We ran r²SCAN on In4NP3 (R3m) (+1% biaxial strain in the (0001) plane) and found that its lowest optical-branch frequency at the BZ center (negative for an imaginary mode) is 43.02 cm⁻¹. When NbRu7 (Fm-3m, cubic) is calculated with PET-OMat-S (machine-learned potential), the lowest optical-branch frequency at the BZ center (negative for an imaginary mode) is 59.39 cm⁻¹. We ran HSEsol on C5Si2Ta2Ti (P3m1, trigonal) and found that its lowest optical-branch frequency at the BZ center (negative for an imaginary mode) is 52.81 cm⁻¹. When ordered BeZnS0.5Te1.5 (Pmm2, orthorhombic) is calculated with HISS, the lowest optical-branch frequency at the BZ center (negative for an imaginary mode) is 54.37 cm⁻¹. We ran r²SCAN on InSc2Zn (P4/mmm, tetragonal) (under +4.5% shear between [100] and [001]) and found that its lowest optical-branch frequency at the BZ center (negative for an imaginary mode) is 106.8 cm⁻¹. We ran r²SCAN on Cd2ClSb (R3m, rhombohedral) (at the lattice parameters of Cd2AsCl) and found that its lowest optical-branch frequency at the BZ center (negative for an imaginary mode) is 11.37 cm⁻¹. When Ag2As3CuSr3 (R32, rhombohedral) (-2% (10-10) biaxial strain) is calculated with r²SCAN, the lowest optical-branch frequency at the BZ center (negative for an imaginary mode) is 69.90 cm⁻¹. When SrSn5Te6 (C2/m) is calculated with PET-OMat-S (machine-learned potential), the lowest optical-branch frequency at the BZ center (negative for an imaginary mode) is -34.64 cm⁻¹. When NNiSn3 (Cmcm, orthorhombic) is calculated with r²SCAN, the lowest optical-branch frequency at the BZ center (negative for an imaginary mode) is -203.9 cm⁻¹. We ran GGA-PBEsol on AgNi2VS4 (P-42m) (+2.4% uniaxial strain along [110]) and found that its lowest optical-branch frequency at the BZ center (negative for an imaginary mode) is 61.78 cm⁻¹. We ran r²SCAN on B-type O3Sc2 and found that its lowest optical-branch frequency at the BZ center (negative for an imaginary mode) is 120.3 cm⁻¹, its average high-frequency dielectric constant is 4.629 and its long-wavelength index of refraction (isotropic average) is 2.151. Experimentally, O3Sc2 (Ia-3) has an electronic permittivity of 4 (from n squared) and a refractive index of 1.9943 (single crystal, at 589.3 nm, small-prism refractometry). We ran HSE on ordered MgPbS1.5Se0.5 (R3m, rhombohedral) and found that its lowest optical-branch frequency at the BZ center (negative for an imaginary mode) is -26.30 cm⁻¹.